DFT results

| compound | space group | system | method | remark | result | experiment |
|---|---|---|---|---|---|---|
| BaMg3(CO3)4 | R32, no. 155 | vacancy on the barium sublattice (V_Ba) | r²SCAN with HSE06 band edges | further charges may be stable | transition level above valence band (-1/-2) 2.06 eV; transition level below conduction band (-1/-2) 4.75 eV | - |
| Cu2MnGeSe4 | Pmn21 | - | GAM | doubtful: it includes the strain energy of another functional's geometry | formation energy -0.24 eV/atom | - |
| MgCdTe2 | P-4m2 | -1.5% biaxial strain in the (001) plane | LDA | - | volume 32.1 Å³/atom | - |
| Nb (110) (Im-3m)/GaBO3 (10-11) (R-3c) | - | - | r²SCAN+rVV10 | - | shortest distance across 2.15 Å; interface dipole 0.320 eV | - |
| HfSe2 monolayer/Mg (10-10) | - | - | r²SCAN+rVV10 | - | unrelaxed work of separation 0.732 J/m²; spacing 2.22 Å; work function of the contact 3.76 eV; change of vacuum level on adding the sheet 1.04 eV | - |
| CoPd7 | Fm-3m, no. 225 | - | r²SCAN | - | states at the Fermi level per eV per atom of its element (Co 3d) 0.25; states at the Fermi level per eV per atom of its element (Pd 4d) 0.96 | - |
| CuMnRhSe4 | Imma | - | HSE06 | - | calculated band gap 0.00 eV | - |
| NbTe2 (niobium ditelluride) | R3m, no. 160 | - | r²SCAN+D3(BJ) | without LO-TO splitting | highest zone-center phonon 239 cm-1 | NbTe2 (monoclinic distorted 1T, C2/m): highest zone-centre phonon 254.1 cm⁻¹ (Raman spectroscopy) |